Compound; Symmetry; Case; Functional; Result; measured
Mn0.733Zn0.267Ni; Pm-3m; disordered solid solution; DFT-r2SCAN; heat of formation -0.28 eV per atom; -
ordered Cd0.5Zn0.5Se; R3m; -; r2SCAN+rVV10; "mean Bader charge on cadmium atoms 0.79 e; mean Bader charge on zinc atoms 0.84 e; mean Bader charge on selenium atoms -0.82 e"; -
chalcopyrite AgGaTe2; -; -; r2SCAN+rVV10; "frequency of the lowest-lying optic mode at the zone centre 28 cm^-1; highest Γ-point phonon frequency including LO–TO splitting 217 cm^-1; mean polar phonon frequency 168 cm^-1"; -
TiS; P-6m2; +1.6% (11-20) biaxial strain; GFN1-xTB (tight binding); "mean density of states in a window of roughly ±0.2 eV centred on E_F 2.282 states/eV per atom; mean Fermi speed 0.584 10⁵ m/s; average in-plane stress (tensile positive) 2.804 GPa"; -
half-Heusler ZrNiPb; -; -; r2SCAN shifted to the HSE06 gap with spin–orbit coupling; "zero-frequency electronic refractive index 4.60; high-frequency dielectric constant 21.2; refractive index at 589 nm 4.67; photon energy at which the direct absorption coefficient reaches 1 μm⁻¹ 0.92 eV; computed onset–gap separation (E_onset − E_gap) 0.52 eV; photon energy at which the direct absorption coefficient reaches 10 μm⁻¹ 1.32 eV"; -
C13H10ClNO; P21; -; r2SCAN+rVV10; "electric field gradient (EFG) V_zz at oxygen nuclei -13.9 ×10²¹ V/m²; oxygen electric field gradient (EFG) asymmetry parameter 0.32; absolute value of the nuclear quadrupole coupling constant of oxygen 8.60 MHz; highest NQR transition frequency for O 2.53 MHz; electric field gradient (EFG) V_zz at nitrogen nuclei -6.89 ×10²¹ V/m²; nitrogen electric field gradient (EFG) asymmetry parameter 0.46"; -
α-cristobalite SiO2; P41212; +0.5% (001) biaxial strain; DFT-HSE06; computed smallest valence-to-conduction band gap at the same k-point 7.382 eV; unstrained SiO2 (P42/mnm): optical gap = 8.75 eV (single crystal, 290 K, optical absorption threshold)
A15 Nb3Sb; -; neutral vacancy on the niobium sublattice (V(Nb)), supercell size: 32 atoms; DFT-PBEsol; mean density of states in a window of roughly ±0.4 eV centred on E_F 0.695 states/eV per atom; -